* Y4FeBi (C2/c): r2SCAN meta-GGA net moment 0.00 μB per atom
* C9H5ClINO (P21/c): r2SCAN+rVV10 quadrupole coupling size (N) 5.75 MHz, highest NQR line (N) 5.08 MHz, field gradient Vzz (I) 129 ×10²¹ V/m², field gradient's asymmetry (I) 0.04, quadrupole coupling size (I) 2138 MHz, highest NQR line (I) 641 MHz
* Pd6CuGa2 (P42/mnm): r2SCAN meta-GGA interband ε2 (3 eV) 9.2, interband ε2 (5 eV) 6.0
* In0.1875Al0.75Ga0.0625As0.375P0.625/In0.5Ga0.5As0.8125P0.1875 interface, strained to GaAs (001): HSE06+SOC electron barrier from the first layer into the second -0.274 eV, hole barrier from the first layer into the second -0.746 eV, theoretical first layer's gap 2.00 eV, theoretical second layer's gap 0.976 eV
* TiVCu2Ge4 (P4mm): r2SCAN meta-GGA density of states within about 0.2 eV of the Fermi level 0.277 states/eV per atom
* Co13Pt3 (P-6m2): r2SCAN meta-GGA density 11.9 g/cm³
* Ca5PdPt2 (I4/mcm): r2SCAN meta-GGA width of hyperbolic range 0.00 eV, mean interband ε2 from 800 to 2500 nm 30
* Ba2Cu2IrO6 (C2/m): r2SCAN+U energy of formation -1.67 eV per atom
* Li2CaGeO4 (I-42m): r2SCAN meta-GGA shear modulus 51 GPa, Young's modulus 130 GPa
* TiSi (P4/mmm): HSE06 hybrid DFT density of states within about 0.2 eV of the Fermi level 0.373 states/eV per atom, mean Fermi velocity 5.745 10⁵ m/s
* ThOsH6 (R-3m), under biaxial strain of +1% in the (10-10) plane: HSE12 theoretical smallest direct gap 4.080 eV
* eulytite (Bi4Si3O12): r2SCAN meta-GGA net moment 0.00 μB per atom
* Cu2MoO5 (C2/m), at 300 K: r2SCAN meta-GGA lattice thermal conductivity 1.9 W/(m K), isotopically pure lattice thermal conductivity 1.9 W/(m K), lattice thermal conductivity in 100 nm grains 1.6 W/(m K), lattice thermal diffusivity 0.79 mm²/s, isochoric heat capacity 2.40 MJ/(m³ K), heat capacity weighted anharmonic linewidth percent of frequency 5.8
* Mg3Rh3Ga (Cmmm): r2SCAN meta-GGA unscreened plasma energy of free electrons 4.65 eV, least unscreened plasma energy over polarisations 4.40 eV, lowest plasmon 16.19 eV, plasmonic quality −ε1/ε2 at 633 nm 0.16, sunlight absorbed by an opaque piece 44 %, daylight through a 10 nm film 31 %
* NiPdAs6 (C2/m): r2SCAN meta-GGA field gradient Vzz (Ni) -1.21 ×10²¹ V/m², field gradient's asymmetry (Ni) 0.69, quadrupole coupling size (Ni) 4.74 MHz, highest NQR line (Ni) 2.55 MHz
* GaAlO3 (R32): Boltzmann equation in r2SCAN share of the lattice thermal conductivity that is tunnelling between modes at 300 K by the Boltzmann equation in r2SCAN 3.26 %, ratio of the lattice thermal conductivity in r2SCAN at 300 K in the best direction to that in the worst 1.1, lattice thermal conductivity in r2SCAN at 300 K in the worst direction 14.28 W/(m K), mean width of the phonons, as a share of their frequency, in r2SCAN at 300 K 1.3 %, mean lattice thermal conductivity at 300 K by the Boltzmann equation in r2SCAN 14.76 W/(m K)
* orthorhombic cordierite Mg2Al4Si5O18: Boltzmann equation in r2SCAN share of the lattice thermal conductivity that is tunnelling between modes at 300 K by the Boltzmann equation in r2SCAN 11.69 %, mean width of the phonons, as a share of their frequency, at 300 K by the Boltzmann equation in r2SCAN 1.39 %
* ordered Hf0.5Zr0.5O2 (Pc), pair made of a Sc dopant on a Hf site and an Y dopant on a Hf site, alloy in an ordered configuration: PBE0 (remark: the host may rearrange around Sc_Hf–Y_Hf(+1); the host may rearrange around Sc_Hf(+1)) binding energy (positive if they attract) (Sc_Hf(+1) + Y_Hf(0) → Sc_Hf–Y_Hf(+1)) 0.66 eV
* WRu4NiAl2 (R-3m), -2.4% biaxial strain in the (10-10) plane: r2SCAN meta-GGA density of states within about 0.2 eV of the Fermi level 0.637 states/eV per atom, mean in-plane stress, positive in tension -12.44 GPa
* hexagonal C(0001) contact on CdF2(111): r2SCAN+rVV10 with HSE06 band edges (remark: this method failed a lab check: a barrier's change between two metals on one substrate) electron barrier 0.501 eV, hole barrier 4.72 eV
* KAu(IO3)4 (C2): HSE06 hybrid DFT theoretical band gap 3.74 eV
* β-Ga1.75Al0.25O3/β-Al0.75In0.5Ga0.75O3 interface, strained to β-Ga1.75Al0.25O3 (001): a dielectric-dependent hybrid+SOC (remark: this method failed a lab check: barrier for holes) hole barrier from the first layer into the second -0.141 eV
* Y4ScS4 (I4/m): r2SCAN meta-GGA states at the Fermi level 0.63 per eV per atom
* SiC (F-43m), S migration by the vacancy mechanism, 3C, on Si's site, paired with a vacancy of Si, charge +1, unpaired electrons: 1: r2SCAN meta-GGA migration barrier (in all three dimensions) 5.63 eV, top of the highest hop in which the guest moves 1.48 eV
* Sc2HfAgN (P4/mmm): r2SCAN meta-GGA bulk modulus 133 GPa
* Sc2BiSe (P63/mmc): r2SCAN+rVV10, from the optical spectrum plasma energy of the free electrons 3.21 eV
* Zr6MnRu3Ga2O2 (R-3m), double counting: fixed, bands: r2scan, kelvin: 600: r2SCAN+DMFT at 600 K with a fixed double counting magnetic ions' share of the states at the poorer edge of the gap by DMFT, taken as 0 if there is no gap or a wide band sets it 0.00 %
* Sc2MgAu4Zn (R-3m): r2SCAN meta-GGA absorption of a small sphere in water (400 to 700 nm) 30 μm²/μm³, absorption of a small sphere in water (700 to 1350 nm) 2.6 μm²/μm³
* Mn3Te4 (C2/m), double counting: following, bands: pbesol, kelvin: 600: PBEsol+DMFT at 600 K, paramagnetic paramagnet's gap by DMFT 0.0 eV, paramagnet's largest lasting local moment along one axis by DMFT 4.47 μB, largest instantaneous local moment along one axis by DMFT 4.54 μB
* delafossite LaCuO2 (R-3m), under biaxial strain of -1.6% in the (10-10) plane: HSE06 hybrid DFT volume 17.8 Å³ per atom [experiment: unstrained LaCuO2 (R-3m): volume 18.10 Å³/atom (diffraction)]
* YAl3C3 (P63/mmc), neutral C vacancy, under C-rich growth conditions, lattice site 4f (1/3, 2/3, 0.09): r2SCAN meta-GGA unrelaxed formation energy 2.38 eV, change of net moment 0.0 μB
* Li5IrZn2 (Pbam): PBEsol+DMFT at 600 K with a fixed double counting, paramagnetic paramagnet's gap by DMFT 0.0 eV, mass enhancement by DMFT 1.00, electronic heat capacity coefficient γ by DMFT, per formula unit 6.2 mJ/(mol K²), largest instantaneous local moment along one axis by DMFT 1.06 μB, paramagnet's largest lasting local moment along one axis by DMFT 0.00 μB